Simulation summary

AM05 predicts that the (11-20) facet of Ru (R-3m) (t_film = 4.0 Å) has a work function of 4.06 eV. In the lab, Ru (P63/mmc) shows a work function of 4.66 eV.

r²SCAN gives GaN with an a-La0.7Ba0.3O1.16N0.13 overlayer (remark: a learned potential made the glass) an insulator density of 5.309 g/cm³ and an insulator's optical permittivity of 4.033.

DD-r2SCANH gives ZnV2O6 (C2) (-3% [100] uniaxial strain) a calculated smallest direct gap of 4.524 eV. Experimentally, unstrained ZnV2O6 (C2/m) has a smallest direct gap of 2.6 eV (powder, diffuse reflectance).

r2SCAN+U gives Ba2VO4 (P21/c) a mean phonon frequency (Ba) of 97 cm-1, a mean phonon frequency (V) of 342 cm-1 and a mean phonon frequency (O) of 349 cm-1.